Experiments find that Fe4N (γ', Pm-3m, 5 atoms per cell, X-ray diffraction) has a cell volume V of 54.4 Å³.
Experiments find that ZrNi5 (F-43m, Z = 4, powder X-ray diffraction) has a cell volume V of 302.1 Å³.